Formula  Symmetry  Case  Functional  Remark  Result  experiment
Cr₃Rh₄  C2/m  -  r2SCAN  -  volume per atom 13.6 A^3/atom  -
Pm-3m ScPt3(100) on Fm-3m LiF(100), fit 2  -  -  r2SCAN+rVV10  -  shortest distance across the interface 2.22 Å; interface dipole (ID) 2.11 eV  -
PbMn₂O₆  P3̄1m  (112̄0)-oriented surface, 4.9 Å thick  HSE12s  not the ground state; doubtful: this k-mesh is coarse for a metal  surface electron affinity χ 6.23 eV  -
Hf₂TlC MAX phase  -  -  PBEsol  -  calculated bandgap energy 0.00 eV  -
Cd₂Zn₂S₃Te  P3m1  -  HSE06  -  calculated smallest direct gap 0.403 eV  -
KSnCl₂F  P2₁/m  -  r2SCAN+rVV10  -  electron effective mass along b 0.38 m_e; effective mass of electrons at an angle of 12° to the crystallographic c axis 1.1 m_e; electron eff. mass (12° off the (100) normal) 2.2 m_e  -
SrGaO(BO₃)  Pccn  O 1s core level, reference: IrO2, in space group 136  r2SCAN  -  core-level binding energy referenced to the VBM 528.84 eV; XPS chemical shift -1.16 eV; core-level shift excluding final-state screening -3.73 eV; screening contribution to ΔEB 2.57 eV  -
FeTaF₆  Fm3̄m  -  PBEsol  -  elastic constant C44 10.91 GPa; largest on-site spin moment 3.285 μ_B; ν (Hill average) 0.364; vL (polycrystal) 4.830 km s⁻¹; isotropic aggregate VS 2.233 km s⁻¹; θD from elastic constants 296.1 K  -
Cs4KF5  I4  -  optB88-vdW  -  calculated smallest direct gap 5.541 eV  -
YZn11Al  C2/m  -  r2SCAN  -  shear modulus 63.0 GPa; elastic modulus (E) 154 GPa; Poisson's ratio (μ) 0.23; crystallographic density Dx 6.98 g/cm^3; bulk modulus B 93.1 GPa; universal anisotropy index A^U 0.22  -
rhodium(III) bromide  C2/m  at 1 gigapascals  r2SCAN+D3(BJ)  -  lowest optical-branch frequency at the BZ center (negative for an imaginary mode) 78.71 cm-1  -
C₁₃H₁₄Cl₂N₂Pb  P2₁/m  -  r2SCAN+rVV10  -  calculated bandgap energy 3.22 eV  -
Co₃Ni₄Pt₂  C2/m  -  r2SCAN  -  Co 3d contribution to N(EF) in states per eV per Co atom 0.96; Ni 3d contribution to N(EF) in states per eV per Ni atom 0.81; Pt 5d contribution to N(EF) in states per eV per Pt atom 0.44  -
Heusler Co₂ZnGe  -  -  r2SCAN  -  crystallographic density Dx 9.22 g/cm^3; ΔE vs. competing phases 52 meV per atom; cohesive energy of the solid 3.71 eV/atom; DOS at EF 0.34 per eV per atom  -
OsSi2  Cmce  -  r2SCAN  -  bulk modulus K 221 GPa  -
Sb₅Se₅S₂  C2/m  -  r2SCAN+rVV10  -  Im ε_inter at ħω = 0.5 eV 15; Im ε_inter at ħω = 0.75 eV 9.3; Im ε_inter at ħω = 1 eV 9.0; Im ε_inter at ħω = 1.25 eV 13; Im ε_inter at ħω = 1.5 eV 18; Im ε_inter at ħω = 2 eV 17  -
VWN₃  Pca2₁  -  r2SCAN  -  volume per atom 9.6 A^3/atom  -
bcc iron  -  +2% equibiaxial strain in (110)  PBEsol+SOC  -  magnetic moment 2.15 μB/atom  unstrained Fe (Im-3m): saturation moment per atom 2.22 μB (magnetization)
Na₁₄Zn₂S₉  P3̄  -  r2SCAN  -  in-plane (ab) hole effective mass 5.1 m_e; hole effective mass along the c axis 12 m_e  -
germanium telluride  Pnma  -  r2SCAN+rVV10  -  mean on-site force constant Φii of Ge 77 N/m; mean on-site force constant Φii of Te 93 N/m  -
MnZn3S2Te2  R-3m  -  PBEsol  -  electronic density of states near the Fermi level (within about 0.2 eV) 0.262 states/eV per atom; spin polarization P close to the Fermi level 6.10 %; largest on-site spin moment 4.259 μ_B  -
PdAg₂Se  Cmcm  -2.25% equibiaxial strain in (001)  PBEsol  -  electronic density of states near the Fermi level (within about 0.2 eV) 0.147 states/eV per atom; strain energy 7.471 meV per atom; average in-plane normal stress (+ tensile, − compressive) -3.072 GPa  -
RhSbSe₃  Pnma  -  HSE06  -  calculated direct band gap 1.31 eV; calculated band gap in the presence of spin-orbit coupling 0.87 eV  -
Sc3TaO7  C2221  -  SevenNet-l3i5 (machine-learned potential)  -  volume per atom 12.0 A^3/atom  -
Sr2GeS4  Ama2  -  r2SCAN+rVV10  -  Ge–S nearest-neighbor distance 2.22 Å; Sr–S nearest-neighbor distance 2.84 Å  -
MgBeSn₂P₄  I4̄  (110)-oriented surface, terminated by P over MgSn, from the bulk band edges  r2SCAN  -  surface ionisation energy 5.20 eV  -
I-42d CdGeAs2(100) on F-43m AlAs(100), fit 2  -  -  HSE06  not checked against measurements  barrier height for holes going from CdGeAs₂ to AlAs 0.57 eV; barrier height for electrons going from AlAs to CdGeAs₂ -0.96 eV  -
RaMnAm₂S₅  I4/mcm  -  HSE06  -  calculated direct band gap 0.98 eV  -
Co₅WSi₄  P4/mmm  -  r2SCAN+rVV10  -  volume per atom 10.9 A^3/atom  -
Hf₃ZrCN₃  Pm3̄m  -  r2SCAN  -  density of states at the Fermi energy 0.27 per eV per atom  -
BiCrSbO₆  P4₂nm  300 K  r2SCAN+U  -  median mean free path (MFP) of heat-conducting phonons 55 nm; median group speed of heat-conducting phonon modes 2.9 km s⁻¹; τ_median of heat-conducting phonons 16 ps  -
IrNi₅Zn₄  P4/mmm  (110)-oriented surface, 5.6 Å thick  r2SCAN  -  electronic density of states near the Fermi level (within about 0.2 eV) 0.773 states/eV per atom  -